Simulation summary

Formula  Space group  System  Method  Remark  Result  measured
Sr2IrTaO6  Fm-3m, cubic  -  r²SCAN  -  energy above the hull (EAH) 21 meV atom⁻¹; cohesive energy (E_coh) 6.24 eV atom⁻¹; mass density 8.42 g/cc; formation energy with SOC -2.674 eV atom⁻¹  -
Hf11N12  P-1, triclinic  -  r²SCAN  -  electronic density of states N(EF) with SO coupling 0.22 per eV per atom; SOC-corrected cohesive energy 7.28 eV atom⁻¹  -
TlAcSnCl6  P42nm, tetragonal  -  r²SCAN+rVV10  -  energy above the hull (EAH) 139 meV atom⁻¹; cohesive energy (E_coh) 3.81 eV atom⁻¹; mass density 3.98 g/cc; formation energy with SOC -1.838 eV atom⁻¹  -
RbInTe  Cmcm, orthorhombic  -  optB88-vdW  -  D(E) averaged from about 0.2 eV below to about 0.2 eV above EF 0.105 states/eV per atom  -
Ag2ZnSnS4  I-42m, tetragonal  -0.5% equibiaxial strain in (110)  PBEsol  -  volume 22.1 Å3/atom  -
α-V2O5(100)  -  5.3 Å thin film  r²SCAN  -  surface ionization energy 8.66 eV  -
Ru4Al3Ge  Pmmm, orthorhombic  -  r²SCAN  -  4d-projected local density of states at the Fermi level per eV per ruthenium atom 1.16; 3p-projected local density of states at the Fermi level per eV per aluminum atom 0.13; 4s-projected local density of states at the Fermi level per eV per germanium atom 0.008; 4p-projected local density of states at the Fermi level per eV per germanium atom 0.12  -
Fr2GeCl4  I4/mmm, tetragonal  -  r²SCAN+rVV10  -  electron effective mass 0.34 m_0  -
Cu2InGaSe4(102)  I-4, tetragonal  -  r²SCAN  -  surface energy γ 0.47 J/m2  -
Zn7Ge(SH)12Cl4  C2, monoclinic  -  HSE06  -  calculated energy band gap 4.40 eV  -
ZnICl  Cmmm, orthorhombic  -  r²SCAN+rVV10  -  formation energy -1.03 eV atom⁻¹  -
TiSn3O8  Immm, orthorhombic  Sb replacing Sn, 2b site (0, 0.5, 0.5)  HSE06  further charges may be stable  (0/+1) thermodynamic transition level above the valence band edge 3.08 eV; (0/+1) thermodynamic transition level below the conduction band edge 0.70 eV; (-1/0) thermodynamic transition level above the valence band edge 3.72 eV; (-1/0) thermodynamic transition level below the conduction band edge 0.06 eV  -
Sr(111) on Ta3N5(110) (pseudobrookite structure)  -  -  r²SCAN+rVV10  this method failed its lab check  reversible work per unit area to separate the interface into two free surfaces 1.61 J/m2; work of adhesion (limited to the metal's work of cohesion) 0.86 J/m2; wetting angle 0 degrees  -
MgHg4Se5  I-4m2  -  HSE06 with spin–orbit coupling  -  smallest eigenvalue of the electron effective-mass tensor 0.049 m_0; largest eigenvalue of the electron effective-mass tensor 0.063 m_0; electron DOS effective mass 0.046 m_0; CB effective density of states at 300 K 2.5e+17 cm^-3; effective mass of holes 0.78 m_0; smallest eigenvalue of the hole effective mass tensor 0.65 m_0  -
Al2O3(01-12) [R-3c] deposited on MgSb2O6(101) [P42/mnm]  -  -  r²SCAN+rVV10 with HSE06 band edges  -  band offset VBM(Al2O3) − VBM(MgSb2O6) -0.32 eV; band offset CBM(Al2O3) − CBM(MgSb2O6) 4.60 eV  -
CdZn4Te4Se  Imm2, orthorhombic  Cd vacancy  r²SCAN+rVV10 with HSE06 band edges  further charges may be stable  (-2/-1) thermodynamic transition level above the valence band edge 0.66 eV; (-2/-1) thermodynamic transition level below the conduction band edge 1.37 eV  -
Mg3Zn3S4Te2  P3m1, trigonal  -  PBEsol  without LO-TO splitting  ω_max(Γ) 388 cm⁻¹  -
AuAlS2  C2/c, monoclinic  -  HSE06  -  calculated smallest valence-to-conduction band separation at the same k-point 3.81 eV; bandgap calculated with spin–orbit coupling (SOC) 3.49 eV; calculated smallest same-k valence-to-conduction gap with SOC 3.69 eV  -
Au  R-3m, rhombohedral  -  r²SCAN  metallic, and in good metals electrons carry most of the heat  carrier thermal conductivity at 300 K according to the Wiedemann–Franz law 210 W/(m K); ratio of bulk to shear moduli (K/G) 6.85; compressional wave velocity 3.13 km/s; vt 1.09 km/s; Debye velocity 1.24 km/s; TD 142 K; minimum lattice contribution to the thermal conductivity 0.44 W/(m K)  Au (Fm-3m): longitudinal speed of sound 3.24 km/s (approximate), mean speed of sound 1.362 km/s (Debye average of CRC Handbook measured speeds); Au (phase not stated): transverse speed of sound 1.2 km/s (hard drawn, isotropic), Debye temperature 165 K (low temperature limit)
AgFe2GaTe4  I-42m, tetragonal  -  r²SCAN  -  Neel temperature 304 K; TMF 496 K; asymptotic Curie temperature -502 K; magnon bandwidth W 70 meV; maximum spin-wave velocity 33 km/s; smallest spin wave velocity 15 km/s  -
Ba2TiO4(001) [P21/c] with a SrTiO3(100) [Pm-3m] overlayer, fit 2  -  -  r²SCAN+rVV10  -  work per unit area to separate the interface into two free surfaces 1.17 J/m2; shortest nearest-neighbour distance across the interface 1.91 Å; interface dipole 1.71 eV  -
Fe2Ti3W(PO4)6  P1  -  r²SCAN+U  -  electron effective mass 38.00 m_0  -
Mg2Fe3Sn  R-3m, rhombohedral  Pb replacing Mg, 1 of 8 replaced  PBEsol  -  D(E) averaged from about 0.4 eV below to about 0.4 eV above EF 0.847 states/eV per atom; spin polarization near the Fermi level -47.96 %; largest atomic spin magnetic moment 2.125 μB  -
ZnRhF6(01-12)  R-3, rhombohedral  terminated by F over 2 F, from the bulk band edges  r²SCAN  -  surface ionization energy 8.36 eV  -
La5Te6  C2/m, monoclinic  -  r²SCAN+rVV10  -  barycentre of the filled part of the Te 5p band referenced to the Fermi energy -3.47 eV  -
KC2N3  P21/c, monoclinic  -  a photodiode's simulation (drift-diffusion, with HSE06's gap and AMSET on r²SCAN's bands)  -  bandwidth (BW) as a photodiode 0.01 GHz; bandwidth-efficiency product 0.01 GHz; saturation photocurrent per unit area 0.5 A/cm²; photodiode quantum efficiency (QE) at 193 nm 100 %  -
Ti3WIr2  Cmmm, orthorhombic  -  r²SCAN  -  reflectance at a wavelength of 450 nm 58 %; reflectance at a wavelength of 550 nm 64 %; reflectance at a wavelength of 633 nm 64 %; reflectance at a wavelength of 650 nm 63 %  -
Y4CoBi  P21/c, monoclinic  -  r²SCAN  -  volume 27.2 Å3/atom  -
TiCrNiAl  F-43m  -  LDA  -  D(E) averaged from about 0.2 eV below to about 0.2 eV above EF 1.755 states/eV per atom; mean Fermi speed 1.626 10⁵ m/s; spin polarization near the Fermi level -52.85 %; largest atomic spin magnetic moment 2.513 μB  -
BaSr2V2O8(10-11)  R-3m, rhombohedral  terminated by half a layer of Ba over Sr  r²SCAN  -  perpendicular relaxation of the outermost barium atoms away from the slab's central plane -0.40 Å  -
CsKPdCl6  P312  -  r²SCAN+rVV10 shifted to the HSE06 gap  -  optical absorption edge at 1 μm⁻¹ (direct transitions only) 3.01 eV; calculated excess of the optical onset over the energy gap 0.12 eV; optical absorption edge at 10 μm⁻¹ (direct transitions only) 3.30 eV; α_dir(589 nm) 0.00 per μm; ideal solar cell efficiency η (thickness L = 0.5 μm, direct absorption) 4.5 %  -
Ni2VO3(PO4)  Cm  -  r²SCAN+U  -  electron effective mass 6.80 m_0  -